Simulation summary

r²SCAN+rVV10 run on tetragonal calcium magnesium telluride (Ca3MgTe4) (P4/mmm), (001)-oriented surface, outermost layer CaTe, subsurface CaTe and CaTe, from the bulk band edges finished: E_vac − E_CBM = 2.76 eV
r²SCAN run on monoclinic niobium palladium silicide (Nb2PdSi2) (C2/m) finished: enthalpy of formation = -0.66 eV/atom
r²SCAN+rVV10 with HSE06 band edges run on chalcopyrite CuBS2(101) contacted by cubic V3Sn(100) (remark: this method failed a lab check: a barrier's change between two metals on one substrate) finished: Schottky barrier height for electrons = 1.16 eV, Schottky barrier height for holes = 1.58 eV
r²SCAN run on orthorhombic potassium nickel protactinium sulfide (KNiPaS3) (Cmcm) finished: Pugh's ratio B/G = 1.78, longitudinal wave speed cL = 3.79 km/s, speed of sound (transverse waves) = 2.15 km/s, average sound velocity = 2.39 km/s, Debye temperature θD = 250 K, minimal lattice thermal conductivity (k_min) = 0.56 W m-1 K-1
r²SCAN+rVV10 run on cubic SnTe(111) covered by rhombohedral Ti5Al2C3(0001) finished: shortest nearest-neighbor distance across the interface = 2.69 Å, interface dipole potential step ΔV = 1.11 eV
r²SCAN+rVV10 run on monoclinic tin telluride (Sn3Te4) (C2/m) finished: elastic tensor component C44 = 6.9 GPa, elastic tensor component C55 = 6.1 GPa, elastic tensor component C66 = 17.3 GPa, elastic tensor component C15 = -3.7 GPa, elastic tensor component C25 = 5.1 GPa, elastic tensor component C35 = 0.5 GPa
r²SCAN run on trigonal barium aluminum molybdenum oxide (Ba3Al2MoO9) (P-3m1), P = 2 GPa (remark: without LO-TO splitting) finished: highest Γ-point phonon frequency = 756 cm-1
HLE17 run on YTaIr2Sb2 (Pmn21) finished: CBM effective mass = 0.75 mₑ
r²SCAN+U run on monoclinic Cu2Sc2Ge4O13 (P21/m) finished: mean Cu Bader volume = 11.2 Å3, mean Sc Bader volume = 8.7 Å3, mean Ge Bader volume = 7.5 Å3, mean O Bader volume = 14.8 Å3
r²SCAN+rVV10 run on monoclinic lanthanum bismuth selenide (LaBi3Se6) (P21/m) finished: shear modulus = 16.7 GPa, elastic modulus (E) = 44.1 GPa, Poisson ratio (ν) = 0.32, density ρ = 7.04 g/cc, K = 39.2 GPa, universal elastic anisotropy index = 1.1
r²SCAN+rVV10 run on tetragonal rubidium protactinium bromide (RbPa2Br11) (I4/mcm) finished: Rb 4p orbital occupancy per atom = 6.0, normalized first moment of the occupied Rb 4p projected density of states about the VBM = -9.39 eV, Pa 6d orbital occupancy per atom = 2.6, Pa 5f orbital occupancy per atom = 1.6, normalized first moment of the occupied Pa 5f projected density of states about the VBM = -0.96 eV, Br 4p orbital occupancy per atom = 5.2
r²SCAN run on hexagonal intermetallic Y3Mg3IrPd2 (P-62m) finished: real part of the relative permittivity at 633 nm = -9.5, ε″(633 nm) = 15
r²SCAN+rVV10 run on orthorhombic potassium gadolinium mercury selenide (KGdHgSe3) (Cmcm) finished: dNN(Hg–Se) = 2.59 Å, dNN(Gd–Se) = 2.92 Å, dNN(K–Se) = 3.31 Å
HSE06+D3(BJ) run on monoclinic tin titanium niobium sulfide (SnTiNb2S8) (C2), nanosheet, thickness 1 layer finished: cleaving energy = 0.65 J m-2
r²SCAN+rVV10 run on hexagonal aluminium monotelluride (P63/mmc) finished: mean onsite force constant of the aluminum atoms = 129 N/m, mean onsite force constant of the tellurium atoms = 111 N/m
r²SCAN run on MgPd6Te2 (P-62m) finished: mean Mg Bader volume = 5.1 Å3, mean Pd Bader volume = 18.4 Å3, mean Te Bader volume = 19.8 Å3
r²SCAN run on tetragonal intermetallic Sc5IrCu4 (P4/mmm) finished: enthalpy of formation = -0.44 eV/atom
r²SCAN run on hexagonal Zr3NiRhPtAl3 (P-6) finished: interband imaginary permittivity ε″ at 3 eV = 15, interband imaginary permittivity ε″ at 5 eV = 10
PBEsol+DMFT run on tetragonal intermetallic CuFeBi (P4/nmm), under uniaxial strain of +0.8% in the [001] direction finished: maximum dynamically screened moment of a d shell in the paramagnetic state = 2.018 Bohr magnetons, maximum equal-time d-shell moment = 2.425 Bohr magnetons
r²SCAN+rVV10 with HSE06 band edges run on triclinic diantimony trisulfide (P-1), S antisite on the Sb site, on the 2i (0.06, 0.14, 0.15) site (remark: further charges may be stable) finished: zero-phonon line energy E_ZPL for capture of an electron by the defect with charge +1 = 1.23 eV, reorganization energy for electron capture by the q = +1 defect = 0.82 eV, mean energy of the phonons coupled to electron capture by a center of charge +1 = 17 meV, S (Huang–Rhys, lower bound) for e⁻ capture at q = +1 = 48.2, classical energy barrier to non-radiative electron capture by the defect in charge state +1 = 0.05 eV
r²SCAN run on orthorhombic magnesium cadmium beryllium selenide (Mg2Cd2BeSe5) (Imm2) finished: enthalpy of formation = -1.04 eV/atom
r²SCAN+rVV10 run on As27Se43S30 glass (at.%) (remark: a learned potential made the glass; this method failed its lab check; its conductivities tend to be low) finished: Allen–Feldman κ at 600 K = 0.147 W m-1 K-1
r²SCAN run on Nb3Ni2Si (Fd-3m) finished: elastic tensor component C11 = 255 GPa, elastic tensor component C12 = 171 GPa, elastic tensor component C44 = 85.4 GPa
r²SCAN run on tetragonal intermetallic TiRhCu2 (I4/mmm) finished: average volume per atom = 13.0 Å³/atom
r²SCAN+rVV10 run on Mg2CdZn2Se5 (Cmc21), (530) surface finished: surface energy γ = 0.52 J m-2
optB88-vdW run on trigonal TiSn3S6Se2 (P-3m1), neutral native Ti interstitial, 36-atom host supercell, chemical potentials taken from the elemental phases (remark: doubtful: it includes the strain energy of another functional's geometry) finished: energy of formation = -1.98 eV
the study of doping limits (r²SCAN, against HSE06's band edges) run on ZnTe (F-43m) finished: n-type Fermi-level pinning position below the conduction band edge = 0.37 eV, EF − EV at the p-type doping limit = -0.57 eV
r²SCAN run on Ru9Zn7Sb8 (Fm-3m) finished: Ru 4d orbital occupancy per atom = 7.8, ruthenium 4d band centre (filled states only, Fermi level at zero) = -2.04 eV, Zn 3d orbital occupancy per atom = 9.9, zinc 3d band centre (filled states only, Fermi level at zero) = -7.24 eV, Sb 5s orbital occupancy per atom = 1.6, antimony 5s band centre (filled states only, Fermi level at zero) = -9.77 eV
r²SCAN run on FeSc2S4 (Fd-3m) finished: E_above_hull = 31 meV per atom, atomization energy per atom = 5.20 eV/atom, density ρ = 3.15 g/cc
r²SCAN run on Ba2TbOsO6 (Fm-3m) finished: density-of-states mass of conduction electrons = 1.5 mₑ, effective density of states for electrons at T = 300 K = 4.5e+19 per cm³, splitting between the lowest CB and the next like-spin CB = 0.63 eV, hole effective mass = 2.1 mₑ, hole DOS effective mass = 3.2 mₑ, valence-band effective DOS at 300 K = 1.5e+20 per cm³
r²SCAN run on Ti2Ge (I4/mcm) finished: density of states at the Fermi level = 0.43 per eV per atom
HSE06 run on cubic cadmium monoxide (Fm-3m), -2.4% uniaxial deformation along [001], cell otherwise fixed (remark: without LO-TO splitting) finished: highest Γ-point phonon frequency = 317 cm-1; vs lab value: unstrained CdO (rocksalt, Fm-3m): highest zone-centre phonon = 262 cm⁻¹ (infrared measurements)